Simulation summary

| Compound | Space group | Case | Theory | Remark | Result | experiment |
|---|---|---|---|---|---|---|
| NaSiP | R3m | - | PBE | - | formation energy -0.3 eV per atom | - |
| LuScInN₃ | I4mm | - | PBEsol | - | electron effective mass 0.23 electron masses | - |
| AlB2-type niobium diboride | - | - | PBE | - | volume 9 Å³ per atom | - |
| NiPtSi₂S₂ | P2₁ | - | r2SCAN | - | density 6.80 g/cm³; energy above competing phases 112 meV/atom; cohesive energy 4.89 eV/atom | - |
| Rb₂AuSb | Cmcm | - | r²SCAN+rVV10 | - | volume 37 Å³ per atom | - |
| NaAgO | I4/mmm | - | PBE | - | volume 18 Å³ per atom | volume = 17.43 Å³/atom (diffraction) |
| rhodium oxyhydroxide (RhO(OH)) | R3m | compare: structure | RPBE against the same structure | - | energy in RPBE above the lower structure in its try's report 8 meV per atom | - |
| KYb₂NiO₅ | P2₁ | - | r²SCAN+U | - | density 7.74 g/cm³; energy above competing phases 103 meV/atom | - |
| BiScAl2N4 | R-3m | - | PET-OMAD-S (machine-learned potential) | - | lowest optical phonon at the zone centre (negative if imaginary) 49.30 cm⁻¹ | - |
| ordered Sc₀.₅In₀.₅N | P4/mmm | -3% (001) biaxial strain | PBEsol | without LO-TO splitting | highest zone-center phonon 501 cm⁻¹ | - |
| hexagonal Li3Sb | P63/mmc | - | PET-MAD-S 1.6 (machine-learned potential) | - | volume 20 Å³ per atom | volume = 19.88 Å³/atom (diffraction) |
| Y₂TaSbO₈ | Cm | - | r2SCAN | doubtful: it includes the strain energy of another functional's geometry | formation energy -3.0 eV per atom | - |